Computed values

Task: estimate the mTASK result for Na2MnH6 (Fm-3m, cubic).
Answer: largest single-site spin moment (m_max) 3.430 Bohr magnetons

Q: What does BLYP give for La2MnZnAs2O2 (P-4m2, tetragonal)?
A: The largest single-site spin moment (m_max) is 3.498 Bohr magnetons.

Task: estimate the BEEF-vdW result for SrRuTeO6 (P312, trigonal) (-1.6% uniaxial strain along [0001]).
Answer: largest single-site spin moment (m_max) 1.473 Bohr magnetons, ΔE vs. the undeformed cell 1.229 meV atom⁻¹ and uniaxial normal stress (compression negative) -1.386 GPa

Task: estimate the hybrid DFT (HSE06) result for AgMnO2 (C2/m) (+2% biaxial strain in the (100) plane, other dimensions held) (remark: not the ground state).
Answer: largest single-site spin moment (m_max) 3.556 Bohr magnetons, ΔE vs. the undeformed cell 12.03 meV atom⁻¹ and avg. in-plane stress (+ = tension) 7.251 GPa

Task: estimate the rVV10 result for C12H36Cl12O6S6Tc3 (P-1, triclinic) (at 3 GPa).
Answer: largest single-site spin moment (m_max) 2.108 Bohr magnetons

Q: What does mBJ give for monoclinic FeNbO4 (P2/c) (-2% biaxial strain in the (001) plane)?
A: The largest single-site spin moment (m_max) is 4.157 Bohr magnetons.

Task: estimate the r2SCAN+rVV10 result for MnSe (P-3m1) (-1% biaxial strain in the (0001) plane).
Answer: largest single-site spin moment (m_max) 4.258 Bohr magnetons, median of the optical transition energies 5.298 eV, ΔE vs. the undeformed cell 1.042 meV atom⁻¹ and avg. in-plane stress (+ = tension) -0.763 GPa

Q: What does r2SCAN+D4 give for a neutral P monovacancy (next to 3 Ca and 4 Mg) in CaMg5P4 (P-3m1, trigonal) (40-atom cell)?
A: The largest single-site spin moment (m_max) is 0.056 Bohr magnetons.

Q: What does LAK give for CsRb2MnO4 (I-42m, tetragonal) (at 1 GPa)?
A: The largest single-site spin moment (m_max) is 1.752 Bohr magnetons.

Task: estimate the DFT (PBEsol) result for a Mg-on-Na substitution in juangodoyite Na2CuC2O6 (1 in 8).
Answer: largest single-site spin moment (m_max) 0.527 Bohr magnetons

Task: estimate the DFT (r2SCAN) result for a F-on-O substitution (site 2 of 4) in copper(II) selenate (P-1, triclinic) (1 in 24).
Answer: largest single-site spin moment (m_max) 0.700 Bohr magnetons

Task: estimate the r2SCAN+rVV10 result for Ca2VMnO7 (Cm).
Answer: largest single-site spin moment (m_max) 1.493 Bohr magnetons

Q: What does DFT (r2SCAN) give for Cd2CrAl3O8 (R-3m, rhombohedral) (on the lattice of Zn2CrAl3O8)?
A: The largest single-site spin moment (m_max) is 2.851 Bohr magnetons.

Task: estimate the WC result for BaMo2O4 (I4_1/amd, tetragonal) (on the lattice of CaMo2O4).
Answer: largest single-site spin moment (m_max) 1.343 Bohr magnetons

Q: What does BEEF-vdW give for double perovskite MgNd2TiO6?
A: The largest single-site spin moment (m_max) is 2.843 Bohr magnetons.

Q: What does PBEsol+SOC give for MgCrGaS4 (Imma, orthorhombic)?
A: The largest single-site spin moment (m_max) is 2.854 Bohr magnetons and the maximum on-site orbital magnetic moment (absolute value) is 0.022 Bohr magnetons.

Task: estimate the rVV10 result for C8H20AsLiO4 (C2/c, monoclinic) (at 9 GPa) (remark: doubtful: the result may have an error that comes from the set-up or the analysis).
Answer: largest single-site spin moment (m_max) 0.796 Bohr magnetons

Q: What does HSE06+D3(BJ) give for rhombohedral erbium oxyfluoride?
A: The largest single-site spin moment (m_max) is 2.956 Bohr magnetons.

Task: estimate the LDA (VWN) result for fluorite neptunium(IV) oxide.
Answer: largest single-site spin moment (m_max) 2.915 Bohr magnetons

Task: estimate the r2SCAN+rVV10 result for SrPbLa2CoTe2O12 (R3, rhombohedral) (on the lattice of BaSrLa2CoTe2O12).
Answer: largest single-site spin moment (m_max) 2.635 Bohr magnetons

Q: What does LDA+U give for orthorhombic copper germanate (-1.5% uniaxial strain along [010]) (remark: not the ground state)?
A: The largest single-site spin moment (m_max) is 0.725 Bohr magnetons.

Q: What does rSCAN give for TiAlO3 (R3m, rhombohedral)?
A: The largest single-site spin moment (m_max) is 0.915 Bohr magnetons and the median of the optical transition energies is 4.218 eV.

Q: What does DFT (r2SCAN) give for Na3MnH6 (R-3) (-2.4% biaxial strain in the (11-20) plane)?
A: The largest single-site spin moment (m_max) is 1.668 Bohr magnetons, the ΔE vs. the undeformed cell is 3.047 meV atom⁻¹ and the avg. in-plane stress (+ = tension) is -1.840 GPa.

Q: What does hybrid DFT (HSE06) give for manganese dioxide (Pnnm, orthorhombic)?
A: The largest single-site spin moment (m_max) is 2.836 Bohr magnetons.
Experiment gives MnO2 (P42/mnm) an ordered moment of 2.34 μB (for Mn).